r2SCAN gives Gd3Si2O8Br [Ima2] a volume of 14.2 Å³/atom. r2SCAN+rVV10 gives Ba7As3 [P63mc] a volume of 42.2 Å³/atom. PBEsol gives VZrCN [P4mm] a volume of 10.6 Å³/atom. r2SCAN predicts that kyanite (Al2SiO5) (-1.2% (100) biaxial strain) has a volume of 9.0 Å³/atom. As measured, unstrained Al2SiO5 (P-1) has a volume of 9.14 Å³/atom (diffraction). r2SCAN predicts that La2MnPt3Ge4 [P-4m2] has a volume of 19.6 Å³/atom. PET-OMat-S (machine-learned potential) predicts that Cu2ZnCl4 [I-42m] has a volume of 22.6 Å³/atom. r2SCAN predicts that LaAc4Pt4 [C2/m] has a volume of 32.6 Å³/atom. r2SCAN gives Fe10SnSi [C2/m] a volume of 12.3 Å³/atom.